CsAg2CeCl6 in R3 by MACE-MPA-0 (machine-learned potential) → E$_{form}$ -1.58 eV/atom
reidite (O$_4$SiZr), mobile holes (h⁺) by r²SCAN+SOC → (S²σ/τ)_max at T = 300 K 21 ×10¹⁰ W/(m K² s), (S²σ/τ)_max at T = 600 K 41 ×10¹⁰ W/(m K² s), (S²σ/τ)_max at T = 900 K 48 ×10¹⁰ W/(m K² s)
BaCl$_2$·2H$_2$O in P2$_1$/c, No. 14 by r2SCAN → m$_e$* 0.42 m0
Cd4SSe2Te in R3m by Stillinger-Weber (force field) → atomic volume 28.4 Å³/atom
Hf2NbAg in P4/mmm by r²SCAN+rVV10 → atomic volume 19.6 Å³/atom
Ni2FeTi3(PO4)6 in R3 by r²SCAN+U → Fe-site V$_{zz}$ -17.8 ×10²¹ V/m², η$_Q$(Fe) 0.00
Mn3Al5 in I4/mmm by r2SCAN → atomic volume 14.1 Å³/atom
R-3m NaHF2(11-20) on Fm-3m BaO(100) by r²SCAN+rVV10 with HSE06 band edges → VBO (NaHF$_2$ − BaO) -5.59 eV, CBO (NaHF$_2$ − BaO) 0.60 eV
Cs2CrI2Cl2 in Cmce by r²SCAN+U+rVV10 → minimum chromium–chlorine bond distance d$_{min}$ 2.39 Å, minimum chromium–iodine bond distance d$_{min}$ 2.80 Å, minimum cesium–chlorine bond distance d$_{min}$ 3.54 Å
Ba2GaSn6 in Fm-3m by r2SCAN → barium 5d density of states at the Fermi energy per eV per barium atom 0.29, gallium 4s density of states at the Fermi energy per eV per gallium atom 0.41, gallium 4p density of states at the Fermi energy per eV per gallium atom 0.027, tin 5s density of states at the Fermi energy per eV per tin atom 0.040, tin 5p density of states at the Fermi energy per eV per tin atom 0.36
AgAu$_2$InY$_3$Zn$_2$ in Amm2, No. 38 by r2SCAN → per-atom electron population of the occupied Zn(3d) states 10, band center ε_3d − E$_F$ of occupied Zn states -7.23 eV, per-atom electron population of the occupied In(5s) states 1.3, band center ε_5s − E$_F$ of occupied In states -5.81 eV, per-atom electron population of the occupied In(5p) states 2.7, band center ε_5p − E$_F$ of occupied In states -2.46 eV
Co$_2$Ge$_2$La in I4/mmm, No. 139 by r²SCAN+rVV10 → density of electronic states g(E) within roughly 0.4 eV on either side of the Fermi level 0.748 states/eV per atom
amorphous AlLuO3 on Si by r²SCAN with hybrid band edges (remark: a learned potential made the glass; this method failed its lab check) → CBO (AlLuO$_3$ − Si) 1.73 eV, VBO (Si − AlLuO$_3$) 3.55 eV; vs measured: the interface of Si with LuAlO3 (hexagonal): conduction band offset 2 eV (LuAlO3's edge is the higher, film, internal photoemission)
Fe$_2$GeMn in F-43m, No. 216 by r2SCAN → magnetization M 2.13 Bohr magnetons per atom; vs measured: Fe2GeMn (hexagonal DO19, P63/mmc): saturation moment per atom 1.255 μB (5 K, vibrating sample magnetometry)
Ca$_2$In$_2$Mg$_2$N in I4$_1$/amd, No. 141 by r2SCAN → imaginary dielectric function ε$_2$ (interband only) at 0.5 eV 7.4, imaginary dielectric function ε$_2$ (interband only) at 0.75 eV 5.5, imaginary dielectric function ε$_2$ (interband only) at 1 eV 12, imaginary dielectric function ε$_2$ (interband only) at 1.25 eV 17, imaginary dielectric function ε$_2$ (interband only) at 1.5 eV 20, imaginary dielectric function ε$_2$ (interband only) at 2 eV 28
Ni$_4$Si$_4$Ta$_3$ in Immm, No. 71 by r2SCAN → imaginary dielectric function ε$_2$ (interband only) at 0.5 eV 34, imaginary dielectric function ε$_2$ (interband only) at 0.75 eV 26, imaginary dielectric function ε$_2$ (interband only) at 1 eV 27, imaginary dielectric function ε$_2$ (interband only) at 1.25 eV 25, imaginary dielectric function ε$_2$ (interband only) at 1.5 eV 19, imaginary dielectric function ε$_2$ (interband only) at 2 eV 18